Simulation summary

UCe$_2$Sr$_3$P$_6$ in C2/m, monoclinic was studied in r2SCAN+rVV10, where its U–P nearest-neighbor distance equals 2.77 Å, its Ce–P nearest-neighbor distance equals 2.89 Å and its Sr–P nearest-neighbor distance equals 3.07 Å.
Within r2SCAN+rVV10, Y$_2$GeSe$_4$ in Fd$\bar{3}$m, cubic is found to have an average Y vibrational frequency ω$_{av}$ of 137 cm-1, an average Ge vibrational frequency ω$_{av}$ of 130 cm-1 and an average Se vibrational frequency ω$_{av}$ of 126 cm-1.
Within r2SCAN, ScSi$_2$ in C2/m, monoclinic is found to have an average net Bader charge per Sc atom of 1.47 e and an average net Bader charge per Si atom of -0.74 e.
Within r2SCAN+U+rVV10, MnCs$_4$As$_2$Cl$_{12}$ in R$\bar{3}$m, rhombohedral is found to have a magnetization M of 0.0 μB per atom.
Sc$_8$As$_3$Se$_4$ in C2/m, monoclinic was studied in r2SCAN, where its occupation n_3d per Sc atom equals 1.9, its centroid of the occupied Sc 3d PDOS (E$_F$ = 0) equals -2.88 eV, its occupation n_4s per As atom equals 1.6, its centroid of the occupied As 4s PDOS (E$_F$ = 0) equals -11.62 eV, its occupation n_4p per As atom equals 4.1 and its centroid of the occupied As 4p PDOS (E$_F$ = 0) equals -3.43 eV.
La2CoIr3P4 in P-4m2 was studied in r2SCAN, where its modulus of rigidity (G) equals 78.6 GPa, its Young's modulus E equals 204 GPa, its transverse contraction ratio equals 0.30, its volumetric mass density equals 10.2 g/cm3, its inverse volume compressibility equals 166 GPa and its universal anisotropy index (5G_V/G$_R$ + K$_V$/K$_R$ − 6) equals 0.10.
Al$_2$FeSe$_3$S in P1, triclinic was studied in r2SCAN, where its electron band mass equals 6.10 m_e.
PbBPO5 in P3221 was studied in HSE06+BSE, where its binding energy of the first direct exciton equals 0.798 eV, its E$_X$ (lowest bright state) equals 5.508 eV, its onset of the high-absorption region (α ≥ 10/μm) equals 5.414 eV, its reflectivity at 589 nm equals 10.93 % and its refractive index at a wavelength of 589 nm equals 1.988.
Fe$_{19}$Si$_{12}$O$_{48}$ in P$\bar{1}$, triclinic was studied in r2SCAN+U, where its energy above the convex hull equals 41 meV per atom and its volumetric mass density equals 4.13 g/cm3.
Within r2SCAN, VCr$_3$Mg$_2$S$_8$ in R$\bar{3}$m, rhombohedral (T = 300 K) is found to have a phonon frequency below which 50% of the heat is carried of 53 cm-1 and a phonon frequency below which 90% of the heat is carried of 165 cm-1.
Within HSE12s+SOC, CuAg$_2$Mo$_2$ in I4mm, tetragonal (P = 4 GPa) is found to have an average volume per atom of 15 A^3/atom.
Bi$_3$Ba$_6$P in P2$_1$/c, monoclinic was studied in r2SCAN+rVV10, where its ratio of bulk to shear moduli (K/G) equals 2.59, its v$_l$ equals 2.66 km s⁻¹, its v$_t$ equals 1.34 km s⁻¹, its mean acoustic wave velocity equals 1.51 km s⁻¹, its Debye characteristic temperature equals 125 K and its minimum phonon thermal conductivity equals 0.23 W/m·K.
Within r2SCAN with HSE06 band edges, Sb on Se's site in FeSe2 in Pa-3 (in the growth that favours it most) is found to have a formation energy at the VBM for charge state 0 of 2.21 eV and a formation energy at the VBM for charge state -1 of 3.37 eV.
AuAsCO in P2$_1$/m, monoclinic was studied in LDA, where its lowest optical-branch frequency at the BZ center (negative for an imaginary mode) equals 34.38 cm-1.
In$_2$S$_3$ in Cc, monoclinic was studied in HSE06, where its calculated E$_g$^dir equals 2.13 eV and its calculated E$_g$ (with SOC) equals 2.13 eV. Experiment gives In2S3 (beta, tetragonal, I41/amd) a band gap of 2.0 eV (single crystal, optical absorption). Experiment gives In2S3 (β, I41/amd) a smallest direct gap of 2.03 eV (300 K, optical).
Within PBEsol, YLaSbN$_2$ in I4mm, tetragonal is found to have a calculated band gap of 0.0 eV.
CaMgAg in P-62m was studied in r2SCAN, where its unscreened plasma energy of the conduction electrons equals 4.78 eV, its unscreened plasma energy (minimum over polarisation directions) equals 4.62 eV, its lowest volume plasmon energy E$_p$ equals 9.03 eV, its plasmonic figure of merit −ε′/ε″ at 633 nm equals 2.4, its solar absorptance of an opaque sample equals 19 % and its light transmittance τ$_v$ of a 10 nm layer equals 47 %.
Within HSE06, a pair made of a substitutional chlorine impurity at the tellurium site and a substitutional phosphorus impurity at the tellurium site in zinc-blende CdTe in F$\bar{4}$3m, cubic (remark: the host may rearrange around Cl_Te–P_Te(+2)) is found to have a charge-state transition level (2+/0) referenced to the VBM of 0.01 eV and a charge-state transition level (2+/0) under the CBM of 1.50 eV.
Within r2SCAN, Zn$_3$AuRh$_2$Zr$_3$ in P$\bar{6}$2m, hexagonal is found to have a R at λ = 450 nm of 52 %, a R at λ = 550 nm of 58 %, a R at λ = 633 nm of 56 % and a R at λ = 650 nm of 55 %.
BiPtMgLi in F$\bar{4}$3m, cubic was studied in rMS-RPBEl, where its average volume per atom equals 18 A^3/atom.
WBO$_4$ in I4$_1$/amd, tetragonal (temperature: 300) was studied in Boltzmann equation in r2SCAN+U (remark: without scattering by spins), where its average κ$_{lat}$ (r2SCAN+U, 300 K) equals 45.3 W/m·K, its lattice thermal conductivity along the least conductive direction at room temperature (BTE, r2SCAN+U) equals 39.33 W/m·K and its lattice thermal conductivity anisotropy κ$_{max}$/κ$_{min}$ at room temperature (r2SCAN+U, BTE) equals 1.45.
Within HSE06, MnK$_2$CsS$_4$ in I$\bar{4}$2m, tetragonal is found to have a magnetization M of 0.2 μB per atom.
Ba2Zn3Si in Cm was studied in r2SCAN, where its bulk modulus B$_0$ equals 36 GPa.
Ga$_2$CdSiP$_4$ in Pmn2$_1$, orthorhombic was studied in r2SCAN+rVV10, where its volumetric mass density equals 4.07 g/cm3, its ΔE vs. competing phases equals 13 meV per atom and its cohesive energy per atom equals 3.69 eV atom⁻¹.